First-principles data

| formula | space group | system | theory | average volume per atom [Å³/atom] | observed |
|---|---|---|---|---|---|
| 2H-SiC | P6_3mc | - | r2SCAN+D4 | 10.3 | volume 10.34 Å³/atom (diffraction) |
| orthorhombic CsAgZnS2 | Cmme | - | r2SCAN+rVV10 | 25.7 | - |
| rock-salt MgS | Fm-3m | at 5 GPa | DFT-PBEsol | 16.4 | MgS (Fm-3m) at ambient pressure: volume 17.61 Å³/atom (diffraction) |
| marcasite-type RuTe2 | Pnnm | - | PET-OMat-S (machine-learned potential) | 23.4 | volume 22.66 Å³/atom (diffraction) |
| trigonal CaC2 | P3_121 | - | DFT-r2SCAN | 16.1 | CaC2 (P-1): volume 16.32 Å³/atom (diffraction) |
| B2 AgCd | - | - | DFT-PBEsol | 18.1 | volume 18.46 Å³/atom (diffraction) |
| strontiofluorite (SrF2) | - | -2.4% (001) biaxial strain | DFT-PBEsol | 15.5 | unstrained SrF2 (Fm-3m): volume 15.54 Å³/atom (diffraction) |
| tetragonal RbPrTe4 | P4/nbm | - | DFT-r2SCAN | 37.7 | volume 36.39 Å³/atom (diffraction) |
| trigonal SrCdSbBr | P-3m1 | - | HSE06+D3 | 31.3 | - |
| rock salt PbSe | - | - | DFT-PBE | 30.0 | volume 28.71 Å³/atom (diffraction) |
| tetragonal Mg4SiGe | P4/mmm | - | PET-OMAD-S (machine-learned potential) | 21.2 | - |
| zinc blende CdTe | - | +0.5% (001) biaxial strain | Stillinger-Weber (force field) | 34.6 | unstrained CdTe (F-43m): volume 34.01 Å³/atom (diffraction) |
| monoclinic La6O8(O2) | Cm | - | DFT-r2SCAN | 15.9 | - |
| rhombohedral Ba3B2Se6 | R-3c | - | r2SCAN+rVV10 | 29.5 | - |
| 3C-Ag | - | under an applied pressure of 4.5 GPa | AM05 | 16.1 | Ag (Fm-3m) at ambient pressure: volume 16.87 Å³/atom (diffraction) |
| tetragonal Cs2NaPbBr2Cl4 | I4/mmm | - | DFT-r2SCAN | 33.6 | - |
| HfSiC2 | P3m1 | - | PET-OMat-S (machine-learned potential) | 13.3 | - |
| tetragonal MgRhCd | I4mm | - | DFT-r2SCAN | 16.9 | - |
| LaLuS3 | Cmcm | - | DFT-r2SCAN | 23.6 | - |
| GeSi3 | P3m1 | - | DFT-r2SCAN | 20.7 | - |
| triclinic Cs3Fe4(PO4)4 | P1 | - | DFT-r2SCAN | 17.2 | - |
| t-ZrO2 | - | +3% (001) biaxial strain | DFT-PBEsol | 11.7 | unstrained ZrO2 (P42/nmc): volume 11.13 Å³/atom (diffraction) |
| cubic AuIn2 | Fm-3m | - | RPBE | 26.5 | volume 22.91 Å³/atom (diffraction) |
| cubic ZrRhBi | F-43m | - | r2SCAN+rVV10 | 21.7 | - |
| rhombohedral Rb2PbCr2O8 | R-3m | - | r2SCAN+rVV10 | 15.7 | - |
| hexagonal CaMgPd | P-62m | - | DFT-PBE | 22.7 | - |
| orthorhombic TlNO2 | Cmc2_1 | - | DFT-r2SCAN | 17.6 | - |
| hexagonal MoGe | P-6m2 | - | MACE-MPA-0 (machine-learned potential) | 15.5 | - |
| orthorhombic GdNiAl2 | Cmcm | - | DFT-r2SCAN | 18.0 | - |
| CdHgS2 | P-4m2 | - | PET-OMAD-S (machine-learned potential) | 25.0 | - |
| orthorhombic BaI2·H2O | Pnma | - | r2SCAN+rVV10 | 24.5 | - |
| orthorhombic Ba(OH)2·H2O | Pmc2_1 | - | r2SCAN+rVV10 | 10.3 | - |